Francium has a first ionisation energy of 393 kJ/mol. The element radium has a first ionisation energy of 509 kJ/mol. The first ionisation energy of actinium is 519 kJ/mol. Thorium's first ionisation energy is 609 kJ/mol. Uranium has a first ionisation energy of 598 kJ/mol. The first ionisation energy of neptunium is 605 kJ/mol. Plutonium has a first ionisation energy of 581 kJ/mol. Americium's first ionisation energy is 576 kJ/mol. Cm has a first ionisation energy of 578 kJ/mol. The measured first ionisation energy of Bk is 598 kJ/mol.